{"formula": "orthorhombic Zn2Ni11O13", "sg": "Immm, no. 71", "xc": "HSE06", "calculated band gap [eV]": 4.1}
{"formula": "Ca3Fe2O6", "sg": "I4/mmm", "xc": "HSE06", "calculated band gap [eV]": 3.4}
{"formula": "kamiokite (Fe2Mo3O8)", "experiment": "band gap = 1.0 eV (polar hexagonal A2Mo3O8 (kamiokite type), single crystal, optical transmittance)", "xc": "HSEsol", "calculated band gap [eV]": 1.9}
{"formula": "tetragonal CuInSnGeAs4", "sg": "I-4, no. 82", "xc": "HSE06 with spin-orbit coupling", "calculated band gap [eV]": 0.1}